Measurements on SiP2H18C6O2F4 (P21/c, Z = 2, 120 K, diffraction) yield a cell volume V of 613.7 Å³.
Measurements on K3Zr6BeCl15 (C2/c, 100 atoms per cell, diffraction) yield a cell volume V of 2622 Å³.
Measurements on YPbAu (F-43m, 12 atoms per cell, diffraction) yield a cell volume V of 304.7 Å³.
Measurements on Ca3GeN3 (R-3, hexagonal axes, Z = 6, powder X-ray diffraction) yield a cell volume V of 680.5 Å³.
Measurements on La2NiO4 (Ruddlesden-Popper type, I4/mmm, 14 atoms per cell) yield a cell volume V of 189.3 Å³.
By experiment, one obtains for YCrO3 (Pnma, Z = 4, powder, X-ray diffraction) a cell volume V of 218.2 Å³.
By experiment, one obtains for LaRh3B2 (CeCo3B2 type, P6/mmm, 6 atoms per cell) a cell volume V of 81.58 Å³.
By experiment, one obtains for Mo6PbS8 (R-3, hexagonal axes, 45 atoms per cell, diffraction) a cell volume V of 838.3 Å³.
By experiment, one obtains for NbCo2 (Fd-3m, 24 atoms per cell, diffraction) a cell volume V of 310.8 Å³.
By experiment, one obtains for Sr3P4 (Fdd2, Z = 8) a cell volume V of 1451 Å³.
Measurements on ZnCr2O4 (Fd-3m, Z = 8, X-ray powder diffraction) yield a cell volume V of 575.8 Å³.
By experiment, one obtains for RhSn2 (C16, I4/mcm, 12 atoms per cell, above 500 C form) a cell volume V of 231 Å³.
By experiment, one obtains for Cs3CoCl5 (tetragonal, I4/mcm, Z = 4) a cell volume V of 1237 Å³.
By experiment, one obtains for ZrC (Fm-3m, 8 atoms per cell, before irradiation) a cell volume V of 103.3 Å³.
Measurements on LiBH8C4OF4 (P21/c, 76 atoms per cell, 110 K, diffraction) yield a cell volume V of 746.5 Å³.
Measurements on SiO2 (SSZ-24 (AFI zeolite), P6/mcc, 72 atoms per cell, all-silica, calcined (template removed), neutron diffraction) yield a cell volume V of 1339 Å³.